SrLa2Te2F4 [I4/mmm] was studied in SevenNet-0+D3(BJ) (machine-learned potential), where its formation energy equals -3.2 eV per atom. RbCuThTe$_{3}$ [Cmcm, #63] was studied in r2SCAN+rVV10 shifted to the HSE06 gap, where its RI (long-wavelength limit) equals 2.67, its clamped-ion dielectric permittivity ε(∞) equals 7.16, its refractive index at a wavelength of 589 nm equals 3.08, its zero-frequency electronic birefringence Δn(0) equals 0.272, its 589 nm birefringence equals 0.375 and its direct-transition absorption onset at α = 1 × 10⁴ cm⁻¹ equals 2.16 eV. Within RPBE, the (301) surface of ZrPd$_{4}$Au$_{4}$ [I4/mmm, #139] (remark: on (301), with the saddle 0.38 eV below the gas) is found to have an activation barrier E$_{a}$ for dissociating gaseous H$_{2}$S on the surface, calculated with the RPBE functional of 0.00 eV. Within PET-OMAD-S (machine-learned potential), Pb$_{3}$Ge$_{7}$ [R3m, #160] (with the lattice vectors of Sn$_{3}$Ge$_{7}$) (remark: without LO-TO splitting) is found to have an ω$_{max}$(Γ) of 272 1/cm. Within PBEsol, ScRhAu2 [P4/mmm] (+3% uniaxial strain along [110], other dimensions held) is found to have a lowest zone-center optical phonon frequency (negative if imaginary) of 93.10 1/cm. Within r2SCAN, Y$_{2}$Ru$_{2}$B$_{2}$C [C2/m, #12] is found to have a zz component of the B electric-field-gradient tensor in its principal axis system of -1.24 ×10²¹ V/m², a (V$_{xx}$ − V$_{yy}$)/V$_{zz}$ at the B site of 0.55, an abs(C$_{Q}$) for B of 1.22 MHz, a highest-frequency B NQR line of 0.638 MHz, a zz component of the C electric-field-gradient tensor in its principal axis system of -2.11 ×10²¹ V/m² and a (V$_{xx}$ − V$_{yy}$)/V$_{zz}$ at the C site of 0.68. YRh2Sn [I4/mmm] (+3% shear strain between [110] and [001]) was studied in PET-OMAD-S (machine-learned potential), where its lowest zone-center optical phonon frequency (negative if imaginary) equals 114.8 1/cm. CdMn$_{2}$(P$_{2}$O$_{7}$)$_{2}$ [P$\bar{1}$, #2] was studied in r2SCAN+U, where its P–O nearest-neighbor distance equals 1.49 Å, its Mn–O nearest-neighbor distance equals 1.87 Å and its Cd–O nearest-neighbor distance equals 2.29 Å. MgAlON [Pca2$_{1}$, #29] was studied in HSE06, where its calculated smallest direct gap equals 4.33 eV. Within r2SCAN with HSE06 band edges, ErSb on an InAlP$_{2}$(110) substrate (remark: this method failed a lab check: a barrier's change between two contacts on one III–V crystal; this method failed a lab check: a barrier's change between two nitrides or other such compounds on Si or Ge; 4f levels left out) is found to have an n-type Schottky barrier of 1.09 eV and a p-type Schottky barrier of 1.14 eV. TaRhPt [Imm2, #44] was studied in r2SCAN, where its plasma energy equals 5.40 eV, its root-mean-square Fermi velocity equals 5.32 ×10⁵ m/s, its bulk resistivity × electron mean free path equals 9.74 ×10⁻¹⁶ Ω m², its minimum plasma energy ħω_p equals 4.16 eV, its ħω_p (max) equals 6.89 eV and its ρλ product along the best axis equals 6.36 ×10⁻¹⁶ Ω m². Hf$_{2}$Ta$_{5}$Co$_{6}$ [R$\bar{3}$m, #166] was studied in r2SCAN, where its density of states at the Fermi level equals 0.88 per eV per atom. A Co-on-Si substitution in 4H-silicon carbide (Wyckoff position 2b at (1/3, 2/3, 0.25)) was studied in HSE06, where its zero-phonon line for hole capture in charge state -2 equals 1.80 eV, its relaxation energy for hole capture in charge state -2 equals 0.33 eV, its mean phonon energy E$_{ph}$ for capture of a hole by the -2 charge state equals 84 meV, its lower-bound Huang-Rhys factor for capture of a hole by the defect with charge -2 equals 3.9, its classical hole capture barrier (q = -2) equals 1.66 eV and its peak photon energy emitted if hole capture by the -2 charge state is radiative equals 1.47 eV. La3P2Te [Immm] was studied in HSE06, where its B$_{0}$ equals 71 GPa. Within r2SCAN, Cd$_{4}$Ag [I4/m, #87] (remark: doubtful) is found to have a volume of 20 A^3/atom. Within LDA+SOC, FrAsN2 [Fd-3m] (remark: without LO-TO splitting) is found to have an ω$_{max}$(Γ) of 1088 1/cm. Within r2SCAN+D3(BJ), CuPt-ordered In$_{2}$AsSb [R3m, #160] (under 6 GPa pressure) is found to have a N(E) within ~0.2 eV of E$_{F}$ of 0.013 states/eV per atom. CeCuS$_{2}$ [P2$_{1}$/c, #14] was studied in r2SCAN, where its volume equals 20 A^3/atom. Measurements on CeCuS2 (P21/c) find a volume of 20.40 Å³/atom (diffraction). Within r2SCAN, Y2MgZn [P4/mmm] is found to have a formation energy of -0.2 eV per atom. Within r2SCAN, Nb14IrPt [Cmmm] is found to have a volume of 17 A^3/atom. Co5Ga6 [Immm] was studied in r2SCAN, where its shear modulus μ equals 79 GPa and its E equals 201 GPa. Within PBEsol, the (105) surface of Nb$_{2}$Fe [I4/mmm, #139] is found to have an E$_{surf}$ of 2.6 J/m2. Within PBEsol, RhGe$_{2}$ [Pnnm, #58] is found to have a B$_{0}$ of 139 GPa. Within r2SCAN+rVV10 shifted to the HSE06 gap, BaTlNaCl₆ [No. 149] is found to have a direct-transition absorption onset at α = 1 × 10⁴ cm⁻¹ of 3.81 eV, a calculated E$_{onset}$ − E$_{g}$ of 0.08 eV, a direct-transition absorption onset at α = 10 × 10⁴ cm⁻¹ of 4.10 eV, a direct contribution to the absorption coefficient at 589 nm of 0.00 per μm and an ideal solar cell efficiency for a 0.5 μm thick absorber with direct absorption only of 0.2 %.